First-principles data

Compound  Space group  Case  Functional  Remark  Atomic volume [A^3/atom]  experiment
Ga4HfSe6  R-3m  -  r²SCAN+D4  -  25.1  -
V$_{2}$MoO$_{7}$  P2$_{1}$3, no. 198  -  r²SCAN+U  -  16.6  -
BaSrCrSnO$_{6}$  F-43m, no. 216  -  GAM  -  13.4  -
NiAu2  Cmmm  Amm2 order  EAM (force field)  doubtful: it relaxed to a cell whose proportions differ from the given one's by over 8%  15.1  -
RbCuC$_{2}$  P4$_{2}$/mmc, no. 131  -  r2SCAN  -  25.0  volume 25.13 Å³/atom (diffraction)
CoGeAs  P2$_{1}$/c, no. 14  -  r2SCAN  -  15.1  -
Hf$_{6}$V$_{2}$Ge  C2/m, no. 12  -  r2SCAN  -  19.9  -
NH$_{4}$InCl$_{3}$  P1, no. 1  -  r²SCAN+rVV10  -  17.4  -